DFT results

tetragonal NbTi3C4 (I4/mmm, No. 139); r2SCAN; r2SCAN electron-phonon resistivity at 300 K in the lowest-resistivity direction 15.83 μΩ-cm; resistivity ratio of the least conductive to the most conductive direction at the r2SCAN level 1.04; r2SCAN electron-phonon resistivity at 77 K in the Ziman approximation 0.89 μΩ-cm; r2SCAN relative temperature coefficient of the electron-phonon resistivity, d(ln ρ)/dT, at 300 K 0.503 % per K; electron transport lifetime τtr at 300 K (Drude model, r2SCAN) 11.6 fs; plasma energy ħω_p (r2SCAN) 5.11 eV
wurtzite aluminum nitride, (10-10) biaxial strain, ε = -3.6%; MEAM (force field); atomic volume 10.2 Å³ per atom [observed: unstrained AlN (P63mc): volume 10.43 Å³/atom (diffraction)]
cubic NbZr3O (Pm-3m, No. 221); r2SCAN; formation energy per atom -1.12 eV atom⁻¹
orthorhombic GaAu8Y2 (Immm, No. 71); r2SCAN; volume-normalised absorption cross-section of a small spherical particle in water over 400–700 nm 22 μm²/μm³; volume-normalised absorption cross-section of a small spherical particle in water over 700–1350 nm 4.3 μm²/μm³
trigonal NbTi3C2P2 (P3m1, No. 156); r2SCAN; P 3p-band center vs. EF (occupied states) -3.42 eV
Pm-3m HfRu(111) on P63/mmc Al5C3N(0001); r2SCAN+rVV10; shortest interfacial contact distance 2.14 Å; interfacial dipole 1.14 eV
HfTiW14 (Cmmm); r2SCAN; intraband plasma frequency 5.58 eV; Fermi velocity vF (rms) 7.14 ×10⁵ m/s; resistivity–mean free path product (ρλ) 12.3 ×10⁻¹⁶ Ω m²; lowest plasma frequency ωp 5.44 eV; largest principal plasma frequency 5.78 eV; ρλ product along the best axis 11.6 ×10⁻¹⁶ Ω m²
(10-10) trigonal Pd2LaMgGe2 surface (P-3m1, No. 164), t_film = 7.5 Å; r2SCAN+SOC; electronic DOS in a window of about ±0.2 eV centered on the Fermi energy 0.519 states/eV per atom
tetragonal CuNi3La2Sb4 (P-4m2, No. 115); r2SCAN; wavelength at the reflectance minimum 390 nm; reflectance at the local minimum of the reflection spectrum 42 %
tetragonal VNbBa2O6 (I4/mmm, No. 139); r2SCAN+U; shortest Nb–O bond length 2.00 Å; shortest V–O bond length 2.01 Å; shortest Ba–O bond length 2.84 Å
orthorhombic MoSb2 (Pnnm, No. 58); MACE-MPA-0 (machine-learned potential); atomic volume 23.7 Å³ per atom
zinc blende magnesium selenide, substitutional lithium on the magnesium site; HSE06 (remark: further charges may be stable); ε(+/0) − Ev 0.62 eV; Ec − ε(+/0) 3.05 eV; ε(0/-) − Ev 0.68 eV; Ec − ε(0/-) 2.98 eV
trigonal Au6KRb3S5 (P31m, No. 157); r2SCAN+rVV10; shortest Au–S bond length 2.31 Å; shortest K–S bond length 3.27 Å; shortest Rb–S bond length 3.32 Å
triclinic C12H13NO3RuSi (P-1, No. 2); r2SCAN+rVV10; E_hull 320 meV/atom; crystal binding energy relative to isolated atoms 4.98 eV atom⁻¹; volumetric mass density 1.73 g/cm³
(11-1) monoclinic Bi4CaO9 surface (P2/c, No. 13); r2SCAN+rVV10; surface energy per unit area 0.77 J/m2
triclinic Pu2InBa3O9 (P1, No. 1); r2SCAN+U; E_hull 18 meV/atom; volumetric mass density 7.94 g/cm³
rhombohedral ZrAc2P2N6 (R-3m, No. 166); r2SCAN; effective mass of electrons in the (001) plane 0.92 m0; electron mass parallel to the c-axis 0.49 m0
rhombohedral In3Pd4Hf (R-3m, No. 166); r2SCAN; electronic DOS in a window of about ±0.2 eV centered on the Fermi energy 0.456 states/eV per atom
Sr3Sn4 (Cmcm); r2SCAN; DOS at the Fermi level (SOC included) 0.43 per eV per atom
K3ScSb2S6 (C2/m); r2SCAN + spin-orbit coupling; bandgap (r2SCAN, SOC included) 1.69 eV
MgMn4Se2Te3 (I-4m2); HSE06; atomic volume 30.2 Å³ per atom
rhombohedral calcium cyanamide (R-3m, No. 166); r2SCAN; hole effective mass in the ab plane 1.7 m0; effective hole mass along the crystallographic c axis 0.60 m0
rhombohedral Rb2MnFeC6N6 (R-3m, No. 166); r2SCAN; electron density-of-states effective mass 7.9 m0; conduction band effective density of states Nc at 300 K 5.6e+20 per cm³; separation between the lowest conduction band and the next one of the same spin 0.02 eV; DOS effective mass m*_DOS (holes) 31 m0; NV (300 K) 4.4e+21 per cm³; energy separation to the next valence band of the same spin 0.00 eV
orthorhombic Ta2InF11 (Ibam, No. 72); r2SCAN; Ta quadrupolar coupling magnitude 3610 MHz; highest nuclear quadrupole resonance frequency of tantalum 750 MHz